{"compound": "Al2S3", "space_group": "Cc", "method": "GGA-PBEsol", "lowest optical phonon at the zone centre (negative if imaginary) [cm⁻¹]": 72.10, "mean linear thermal expansion coefficient at 300 K [10⁻⁶/K]": 8.253, "mean Grüneisen parameter at 300 K": 0.488, "heat capacity at constant pressure at 300 K [J/(mol K)]": 105.45, "entropy at 298.15 K [J/(mol K)]": 120.80, "experiment": "Al2S3 (α (hexagonal), P61): heat capacity 105.06 J/(mol K) (298.15 K, low-temperature calorimetry), standard entropy 116.85 J/(mol K) (298.15 K, low-temperature calorimetry)"}
{"compound": "trigonal C3Hf2Ta", "space_group": "#164", "method": "PET-OMAD-S (machine-learned potential)", "lowest optical phonon at the zone centre (negative if imaginary) [cm⁻¹]": 112.4, "mean linear thermal expansion coefficient at 300 K [10⁻⁶/K]": 5.843, "thermal expansion coefficient across the c axis at 300 K [10⁻⁶/K]": 6.005, "thermal expansion coefficient along the c axis at 300 K [10⁻⁶/K]": 5.520, "mean Grüneisen parameter at 300 K": 1.696, "heat capacity at constant pressure at 300 K [J/(mol K)]": 112.86}
{"compound": "hexagonal barium arsenate chloride (Ba5(AsO4)3Cl)", "space_group": "#176", "method": "r2SCAN, harmonic", "vibrational entropy at 298 K by r2SCAN [J/(mol K)]": 567, "lowest phonon among the waves that double the cell (negative if imaginary) by r2SCAN [cm⁻¹]": 38, "highest phonon at Γ without the LO shift by r2SCAN [cm⁻¹]": 851, "mean phonon frequency by r2SCAN [cm⁻¹]": 313, "zero-point energy by r2SCAN [meV per atom]": 58.3, "most imaginary phonon (negative, or 0 if there is none) by r2SCAN [cm⁻¹]": 0}
{"compound": "cubic Tc2Zr", "space_group": "#227", "method": "PBEsol, harmonic", "ratio of the lowest phonon gap's upper edge to its lower (1 if there is no gap) by PBEsol": 1, "zero-point energy by PBEsol [meV per atom]": 28.3, "vibrational entropy at 298 K by PBEsol [J/(mol K)]": 104.4}
{"compound": "rhombohedral As2BGa", "space_group": "#160", "method": "GGA-PBEsol", "entropy at 298.15 K [J/(mol K)]": 99.12}
{"compound": "cubic Be5Co", "space_group": "#216", "method": "GGA-PBEsol", "lowest optical phonon at the zone centre (negative if imaginary) [cm⁻¹]": 294.1, "mean linear thermal expansion coefficient at 300 K [10⁻⁶/K]": 10.78, "mean Grüneisen parameter at 300 K": 1.401, "heat capacity at constant pressure at 300 K [J/(mol K)]": 103.50, "entropy at 298.15 K [J/(mol K)]": 76.80}
{"compound": "Ta", "space_group": "Im-3m", "system": "at 4 GPa", "method": "PET-OMAD-S (machine-learned potential)", "mean linear thermal expansion coefficient at 300 K [10⁻⁶/K]": 7.383, "mean Grüneisen parameter at 300 K": 1.815, "heat capacity at constant pressure at 300 K [J/(mol K)]": 24.57, "entropy at 298.15 K [J/(mol K)]": 42.16, "experiment": "Ta (Im-3m) at ambient pressure: linear thermal expansion coefficient 6.5 10⁻⁶/K (300 K, experiment column), Grüneisen parameter 1.75 (from cV/beta extrapolated to 0 K), heat capacity 25.3 J/(mol K) (293 K), standard entropy 41.5 J/(mol K) (298.15 K, evaluated compilation)"}
{"compound": "tetragonal AgBr2Li", "space_group": "#115", "method": "a learned potential, harmonic, on a structure that the potential relaxed and DFT didn't", "ratio of the lowest phonon gap's upper edge to its lower (1 if there is no gap) by a learned potential": 1.79, "zero-point energy by a learned potential [meV per atom]": 26.4, "vibrational entropy at 298 K by a learned potential [J/(mol K)]": 176.4}